DFT results

Fe3O2F5 in Cc
functional: r2SCAN+U
K0: 101 GPa

tetragonal La4Cu2O in I4/mmm
functional: MACE-MPA-0 (machine-learned potential)
elastic tensor component C44: 19.89 GPa
Hill-averaged Poisson ratio: 0.321
speed of sound (longitudinal, polycrystalline): 3.636 km s⁻¹
speed of sound (shear waves, polycrystal): 1.869 km s⁻¹
Debye temperature from elastic wave velocities: 211.5 K

orthorhombic cobalt ditelluride in Pnnm
functional: DFT (r2SCAN)
average volume per atom: 22.4 Å³/atom
lab value: volume = 21.60 Å³/atom (diffraction)

tetragonal CeSbTe in P4/nmm
functional: r2SCAN+rVV10
remark: metallic, and in good metals electrons carry most of the heat
ratio of bulk modulus to shear modulus: 1.58
longitudinal wave velocity: 3.90 km s⁻¹
speed of sound (transverse waves): 2.28 km s⁻¹
mean sound speed: 2.53 km s⁻¹
Debye temperature TD: 243 K
minimum lattice thermal conductivity κ_min: 0.49 W/m-K

tetragonal MnNi5Ge in P4/mmm
functional: DFT (r2SCAN)
optical absorption per unit volume of a small spherical particle in water between 400 and 700 nm: 14 μm²/μm³
optical absorption per unit volume of a small spherical particle in water between 700 and 1350 nm: 4.3 μm²/μm³

orthorhombic FePdNi in Ama2
functional: EAM (force field)
remark: doubtful: it relaxed to a cell whose proportions differ from the given one's by over 8%
Debye temperature from elastic wave velocities: 293.2 K

tetragonal YAgSb2 in P4/nmm
functional: the Boltzmann equation for a metal (r2SCAN, scaled by Ziman's formula, with PBEsol's spin-orbit correction)
phonon contribution to the resistivity at 77 K from Ziman's formula with the r2SCAN functional and any spin-orbit coupling (SOC) correction: 5.32 μΩ cm

PtAsO4 in I41md
functional: DFT (r2SCAN)
electric field gradient Vzz at As: 6.95 ×10²¹ V/m²
EFG asymmetry parameter η at the As site: 0.72
modulus of the arsenic nuclear quadrupole coupling e²Qq/h: 52.3 MHz
frequency of the uppermost As NQR line: 28.3 MHz

monoclinic KBiO2 in C2/c
functional: DFT (r2SCAN)
shallow-donor binding energy in the hydrogenic effective-mass approximation: 112.1 meV
effective donor Bohr radius aD: 6.2 Å
static relative permittivity εr screening a point charge: 10.6

triclinic Y4Al4O11 in P1
functional: DFT (r2SCAN)
second-order elastic constant C45: 9.5 GPa
second-order elastic constant C46: 0.3 GPa
second-order elastic constant C56: 2.3 GPa

hexagonal ZrTiCS in P-6m2
functional: DFT (r2SCAN)
mean imaginary part of the interband dielectric function from 800 to 2500 nm: 35

monoclinic TaVO4 in C2/m
functional: r2SCAN+U
energy above the convex hull: 19 meV atom⁻¹
density: 6.40 g/cm3
ΔHf (incl. SOC): -2.937 eV per atom

monoclinic NaEr(PO4)F in C2/m, temp. 300 K
functional: DFT (r2SCAN)
phonon thermal conductivity (κph): 2.0 W/m-K
monoisotopic lattice thermal conductivity: 2.0 W/m-K
lattice contribution to the thermal conductivity with 100 nm grains: 1.7 W/m-K
lattice component of thermal diffusivity: 0.78 mm²/s
isochoric heat capacity per unit volume: 2.57 MJ/(m³ K)
heat-capacity-weighted anharmonic phonon linewidth as a percentage of frequency: 4.8

tetragonal NbOCl3 (niobium(V) oxychloride) in P4_2/mnm
functional: r2SCAN+rVV10
average Bader volume of Nb: 10.3 Å^3
average Bader volume of O: 14.4 Å^3
average Bader volume of Cl: 29.4 Å^3

Mg2Sc6O in Fm-3m
functional: DFT (PBEsol)
remark: without LO-TO splitting
maximum zone-center phonon frequency (no LO-TO splitting): 380 cm⁻¹

monoclinic C10H6Cu2N4 in C2/c
functional: r2SCAN+rVV10 shifted to the HSE06 gap
refractive index n along [100] at λ = 589 nm: 1.72
refractive index n for 589 nm light polarised normal to (001): 2.10
index of refraction for b-polarized light (589 nm): 2.29